Simulation summary

LDA run on As4Te3S3 (space group Cm) (remark: doubtful: it includes the strain energy of another functional's geometry) finished: ΔE_f = -0.11 eV/atom
r2SCAN run on Cu5Ge (space group R32) (remark: without LO-TO splitting) finished: maximum zone-center phonon frequency (no LO-TO splitting) = 245 cm^-1
r2SCAN run on TaRu5Ga4 (space group P4/mmm) finished: average volume per atom = 14.0 A^3/atom
r2SCAN+D3(BJ) run on Sb3AlSe2S2Te2 (space group Cm) finished: mean bond length between the Al site and its 4 nearest neighbours = 2.385 Å
r2SCAN+rVV10 run on CdZnTeSe (space group R3m) finished: single-crystal elastic constant C11 = 74.5 GPa, single-crystal elastic constant C12 = 34.8 GPa, single-crystal elastic constant C13 = 35.1 GPa, single-crystal elastic constant C33 = 95.6 GPa, single-crystal elastic constant C44 = 16.0 GPa, single-crystal elastic constant C14 = -6.7 GPa
r2SCAN+rVV10 run on film of CdO(100) (Fm-3m) on ZnO(10-10) (P63mc) finished: ideal work of separation (W_sep) = 1.32 J/m^2, d_min (film–substrate) = 2.07 Å, interfacial dipole = -1.36 eV
evGW0@PBEsol run on ZnTe (space group F-43m) finished: theoretical direct gap E_g,dir = 2.326 eV; vs lab value: band gap 2.39 eV (2 K)
r2SCAN run on YbB4 (space group P4/mbm) finished: magnetic moment = 0.00 μ_B/atom
r2SCAN run on SrAu2Al5 (space group Immm) finished: free-carrier plasma frequency = 4.89 eV, Fermi velocity v_F (rms) = 8.23 ×10⁵ m/s, ρ·λ = 18.1 ×10⁻¹⁶ Ω m², minimum plasma frequency = 4.38 eV, maximum plasma frequency = 5.66 eV, ρ_0λ along the best axis = 13.9 ×10⁻¹⁶ Ω m²
PBEsol run on Be2CdZn2Te5 (space group R3m) finished: electron effective mass m* = 0.12 m_0
HSE06 with spin–orbit coupling run on WTe2 (space group R3m) finished: 600 K thermoelectric power (TEP) without doping = -86 μV/K, 900 K thermoelectric power (TEP) without doping = -102 μV/K
r2SCAN run on Mg2Pt3O8 (space group C2/m) finished: mean Mg on-site force constant = 142 N/m, mean Pt on-site force constant = 712 N/m, mean O on-site force constant = 256 N/m
r2SCAN with HSE06 band edges run on Sr3W2O9 (space group C2/c), F_{O}, 8f site at (0.12, 0.48, 0.91), most favorable growth conditions for the defect (remark: further charges may be stable) finished: defect formation energy at mid-gap = -0.57 eV
rVV10 run on H2GaCl5 (space group P1) (remark: without LO-TO splitting) finished: maximum zone-center phonon frequency (no LO-TO splitting) = 2627 cm^-1
r2SCAN run on NiCuSb4 (space group P21/c) finished: magnitude of e²qQ/h at the Cu site = 5.70 MHz, highest Cu NQR frequency = 2.85 MHz
r2SCAN with spin–orbit coupling run on BiInAl2S6 (space group C2/c), electrons finished: S at carrier concentration 1e+18 cm⁻³ and T = 600 K = -626 μV/K, S at carrier concentration 1e+19 cm⁻³ and T = 600 K = -428 μV/K, S at carrier concentration 1e+20 cm⁻³ and T = 600 K = -234 μV/K, S at carrier concentration 1e+21 cm⁻³ and T = 600 K = -61 μV/K
r2SCAN with spin–orbit coupling run on loellingite FeAs2, electrons (remark: The undoped crystal's own electrons and holes change the coefficient by 10 μV/K or more up to 10¹⁹ per cm³ at 600 K and up to 10²⁰ at 900 K, and the second set's often at heavier doping and lower temperature too. Those values hang on the gap, and on giving electrons and holes the same relaxation time. r2SCAN usually makes a gap too narrow. HSE06 gives these bands a gap of 1.29 eV) finished: S at carrier concentration 1e+18 cm⁻³ and T = 300 K = -609 μV/K, S at carrier concentration 1e+19 cm⁻³ and T = 300 K = -412 μV/K, S at carrier concentration 1e+20 cm⁻³ and T = 300 K = -221 μV/K, S at carrier concentration 1e+21 cm⁻³ and T = 300 K = -76 μV/K
r2SCAN run on LaNiPtAl (space group R3m) finished: reflectivity at 450 nm = 52 %, reflectivity at 550 nm = 62 %, reflectivity at 633 nm = 62 %, reflectivity at 650 nm = 62 %
r2SCAN+U run on BaFe4O7 (space group Pmmn) finished: density = 4.90 g/cm³, decomposition energy ΔE_d (compound minus competing phases) = 43 meV per atom
r2SCAN+rVV10 run on Sr2CuHfSe5 (space group Cmc21) finished: ΔE_f = -1.58 eV/atom
r2SCAN run on Ba8PtAu2In (space group P2/m) finished: theoretical band gap with SOC = 0.00 eV
HSE06 with spin–orbit coupling run on InSbTe3 (space group R3m), electrons finished: S at carrier concentration 1e+18 cm⁻³ and T = 900 K = -87 μV/K, S at carrier concentration 1e+19 cm⁻³ and T = 900 K = -116 μV/K, S at carrier concentration 1e+20 cm⁻³ and T = 900 K = -218 μV/K, S at carrier concentration 1e+21 cm⁻³ and T = 900 K = -108 μV/K
r2SCAN run on AcCdIn2 (space group Pnma) finished: average volume per atom = 29.5 A^3/atom
r2SCAN with spin–orbit coupling run on LaInO3 (space group P63/mmc), holes finished: highest power factor normalised by the relaxation time at room temperature = 37 ×10¹⁰ W/(m K² s), highest power factor normalised by the relaxation time at 600 K = 43 ×10¹⁰ W/(m K² s)